- TiVMnN (I4mm, tetragonal): DFT-r2SCAN E_above_hull 97 meV/atom, cohesive energy of the solid 5.33 eV per atom, DOS at the Fermi level 0.45 per eV per atom, band-structure Sommerfeld coefficient γ_band 4.24 mJ/(mol K²), D_calc 5.99 g/cm3
- MnFeP2 (Pmc2_1, orthorhombic): DFT-r2SCAN E_above_hull 4 meV/atom, cohesive energy of the solid 4.17 eV per atom, DOS at the Fermi level 0.32 per eV per atom, band-structure Sommerfeld coefficient γ_band 3.04 mJ/(mol K²), D_calc 6.06 g/cm3
- La2Ru3RhSi4 (P-4m2, tetragonal): DFT-r2SCAN E_above_hull 0.0 meV/atom, cohesive energy of the solid 6.09 eV per atom, DOS at the Fermi level 0.43 per eV per atom, band-structure Sommerfeld coefficient γ_band 10.1 mJ/(mol K²), D_calc 7.42 g/cm3
- K2PuTa2O7 (I4/mmm, tetragonal): r2SCAN+U E_above_hull 34 meV/atom, DOS at the Fermi level 0.30 per eV per atom, band-structure Sommerfeld coefficient γ_band 8.4 mJ/(mol K²), D_calc 7.66 g/cm3, DOS at the Fermi level (SOC included) 0.30 per eV per atom
- Ba2Au3Zn4Al (P-4m2, tetragonal): DFT-r2SCAN E_above_hull 60 meV/atom, cohesive energy of the solid 2.85 eV per atom, DOS at the Fermi level 0.51 per eV per atom, band-structure Sommerfeld coefficient γ_band 11.9 mJ/(mol K²), D_calc 8.51 g/cm3, DFT+SOC formation energy -0.477 eV per atom
- YAgAl (Imm2, orthorhombic): DFT-r2SCAN E_above_hull 0.0 meV/atom, cohesive energy of the solid 4.00 eV per atom, DOS at the Fermi level 0.46 per eV per atom, band-structure Sommerfeld coefficient γ_band 3.27 mJ/(mol K²), D_calc 5.76 g/cm3
- K2AgI4 (P21/m): r2SCAN+rVV10 E_above_hull 36 meV/atom, cohesive energy of the solid 2.56 eV per atom, DOS at the Fermi level 0.09 per eV per atom, band-structure Sommerfeld coefficient γ_band 1.54 mJ/(mol K²), D_calc 4.32 g/cm3, DFT+SOC formation energy -1.006 eV per atom
- Mn2Pt5Zn (Pbam, orthorhombic): DFT-r2SCAN E_above_hull 4 meV/atom, cohesive energy of the solid 5.14 eV per atom, DOS at the Fermi level 0.39 per eV per atom, band-structure Sommerfeld coefficient γ_band 7.28 mJ/(mol K²), D_calc 16.21 g/cm3, DFT+SOC formation energy -0.577 eV per atom
- CrFeP (P2_1/m, monoclinic): DFT-r2SCAN E_above_hull 49 meV/atom, cohesive energy of the solid 4.31 eV per atom, DOS at the Fermi level 0.41 per eV per atom, band-structure Sommerfeld coefficient γ_band 2.85 mJ/(mol K²), D_calc 6.58 g/cm3
- Ti4Au2CN (P-3m1, trigonal): DFT-r2SCAN E_above_hull 55 meV/atom, cohesive energy of the solid 5.72 eV per atom, DOS at the Fermi level 0.51 per eV per atom, band-structure Sommerfeld coefficient γ_band 9.52 mJ/(mol K²), D_calc 9.35 g/cm3, DFT+SOC formation energy -0.993 eV per atom
- NiPt8Al2 (C2/m): DFT-r2SCAN E_above_hull 81 meV/atom, cohesive energy of the solid 5.70 eV per atom, DOS at the Fermi level 0.72 per eV per atom, band-structure Sommerfeld coefficient γ_band 18.7 mJ/(mol K²), D_calc 17.28 g/cm3, DFT+SOC formation energy -0.466 eV per atom
- ordered Ba2In0.5Ga0.5 (P4/mmm, tetragonal): r2SCAN+rVV10 E_above_hull 45 meV/atom, cohesive energy of the solid 2.79 eV per atom, DOS at the Fermi level 0.60 per eV per atom, band-structure Sommerfeld coefficient γ_band 4.23 mJ/(mol K²), D_calc 4.52 g/cm3
- Y3GaS (Cmcm, orthorhombic): r2SCAN+rVV10 E_above_hull 9 meV/atom, cohesive energy of the solid 5.09 eV per atom, DOS at the Fermi level 0.57 per eV per atom, band-structure Sommerfeld coefficient γ_band 6.65 mJ/(mol K²), D_calc 4.93 g/cm3
- Rh2VGa (I4/mmm, tetragonal): DFT-r2SCAN E_above_hull 0.0 meV/atom, cohesive energy of the solid 5.22 eV per atom, DOS at the Fermi level 0.39 per eV per atom, band-structure Sommerfeld coefficient γ_band 3.68 mJ/(mol K²), D_calc 9.99 g/cm3
- Zr8Co2RhCu (C222, orthorhombic): DFT-r2SCAN E_above_hull 47 meV/atom, cohesive energy of the solid 5.61 eV per atom, DOS at the Fermi level 1.02 per eV per atom, band-structure Sommerfeld coefficient γ_band 28.8 mJ/(mol K²), D_calc 7.39 g/cm3
- Fe7Co (P2/m): DFT-r2SCAN E_above_hull 17 meV/atom, cohesive energy of the solid 4.72 eV per atom, DOS at the Fermi level 0.63 per eV per atom, band-structure Sommerfeld coefficient γ_band 11.84 mJ/(mol K²), D_calc 8.06 g/cm3
- Na2InUTe4 (P2/m, monoclinic): r2SCAN+rVV10 E_above_hull 35 meV/atom, cohesive energy of the solid 3.53 eV per atom, DOS at the Fermi level 0.20 per eV per atom, band-structure Sommerfeld coefficient γ_band 3.76 mJ/(mol K²), D_calc 6.02 g/cm3, DFT+SOC formation energy -0.908 eV per atom
- CaNi4As2 (P42/mnm): DFT-r2SCAN E_above_hull 16 meV/atom, cohesive energy of the solid 4.31 eV per atom, DOS at the Fermi level 0.70 per eV per atom, band-structure Sommerfeld coefficient γ_band 11.55 mJ/(mol K²), D_calc 7.22 g/cm3
- Mg2Rh2Ge3 (C2/m, monoclinic): DFT-r2SCAN E_above_hull 59 meV/atom, cohesive energy of the solid 4.17 eV per atom, DOS at the Fermi level 0.30 per eV per atom, band-structure Sommerfeld coefficient γ_band 4.90 mJ/(mol K²), D_calc 6.74 g/cm3
- La3Mg3Pd2Pt (P-62m, hexagonal): DFT-r2SCAN E_above_hull 9 meV/atom, cohesive energy of the solid 4.18 eV per atom, DOS at the Fermi level 0.79 per eV per atom, band-structure Sommerfeld coefficient γ_band 16.65 mJ/(mol K²), D_calc 6.94 g/cm3, DFT+SOC formation energy -0.748 eV per atom
- MgAgZnAl2 (I4mm, tetragonal): DFT-r2SCAN E_above_hull 116 meV/atom, cohesive energy of the solid 2.64 eV per atom, DOS at the Fermi level 0.39 per eV per atom, band-structure Sommerfeld coefficient γ_band 4.55 mJ/(mol K²), D_calc 4.60 g/cm3
- CeNiAsO (P4/nmm, tetragonal): DFT-r2SCAN E_above_hull 0.0 meV/atom, cohesive energy of the solid 5.62 eV per atom, DOS at the Fermi level 0.90 per eV per atom, band-structure Sommerfeld coefficient γ_band 8.52 mJ/(mol K²), D_calc 7.38 g/cm3; vs experiment: Sommerfeld coefficient 203.2 mJ/(mol K²)
- Bi2PuO6 (Immm, orthorhombic): DFT-r2SCAN E_above_hull 63 meV/atom, cohesive energy of the solid 4.64 eV per atom, DOS at the Fermi level 0.22 per eV per atom, band-structure Sommerfeld coefficient γ_band 4.77 mJ/(mol K²), D_calc 10.47 g/cm3, DFT+SOC formation energy -1.789 eV per atom
- Pd13Si2 (P-1): DFT-r2SCAN E_above_hull 33 meV/atom, cohesive energy of the solid 4.47 eV per atom, DOS at the Fermi level 0.53 per eV per atom, band-structure Sommerfeld coefficient γ_band 18.9 mJ/(mol K²), D_calc 10.84 g/cm3
- Sr2AgAu (Amm2, orthorhombic): DFT-r2SCAN E_above_hull 0.0 meV/atom, cohesive energy of the solid 3.03 eV per atom, DOS at the Fermi level 0.61 per eV per atom, band-structure Sommerfeld coefficient γ_band 5.76 mJ/(mol K²), D_calc 6.55 g/cm3, DFT+SOC formation energy -0.557 eV per atom
- Ba3ZnGa3 (C2/m, monoclinic): DFT-r2SCAN E_above_hull 53 meV/atom, cohesive energy of the solid 2.70 eV per atom, DOS at the Fermi level 0.44 per eV per atom, band-structure Sommerfeld coefficient γ_band 7.28 mJ/(mol K²), D_calc 5.13 g/cm3
- Hf4Nb2In3C3 (C2/c, monoclinic): DFT-r2SCAN E_above_hull 0.0 meV/atom, cohesive energy of the solid 6.42 eV per atom, DOS at the Fermi level 0.42 per eV per atom, band-structure Sommerfeld coefficient γ_band 11.9 mJ/(mol K²), D_calc 10.48 g/cm3, DFT+SOC formation energy -0.731 eV per atom
- SmGa6 (P4/nbm): DFT-r2SCAN E_above_hull 0.0 meV/atom, DOS at the Fermi level 0.12 per eV per atom, band-structure Sommerfeld coefficient γ_band 1.96 mJ/(mol K²), D_calc 7.00 g/cm3
- Ce2CrRhP2O2 (P-4m2): DFT-r2SCAN E_above_hull 0.0 meV/atom, cohesive energy of the solid 5.85 eV per atom, DOS at the Fermi level 0.68 per eV per atom, band-structure Sommerfeld coefficient γ_band 12.80 mJ/(mol K²), D_calc 6.74 g/cm3
- Ag3SnSb (P2_1/m, monoclinic): DFT-r2SCAN E_above_hull 114 meV/atom, cohesive energy of the solid 2.78 eV per atom, DOS at the Fermi level 0.36 per eV per atom, band-structure Sommerfeld coefficient γ_band 4.25 mJ/(mol K²), D_calc 8.71 g/cm3, DFT+SOC formation energy 0.109 eV per atom
- CaNiSiN (P4/nmm, tetragonal): DFT-r2SCAN E_above_hull 4 meV/atom, cohesive energy of the solid 5.06 eV per atom, DOS at the Fermi level 0.23 per eV per atom, band-structure Sommerfeld coefficient γ_band 2.12 mJ/(mol K²), D_calc 4.20 g/cm3
- SrPt3Al2 (P6/mmm): DFT-r2SCAN E_above_hull 0.0 meV/atom, cohesive energy of the solid 5.44 eV per atom, DOS at the Fermi level 0.22 per eV per atom, band-structure Sommerfeld coefficient γ_band 3.18 mJ/(mol K²), D_calc 11.03 g/cm3, DFT+SOC formation energy -1.078 eV per atom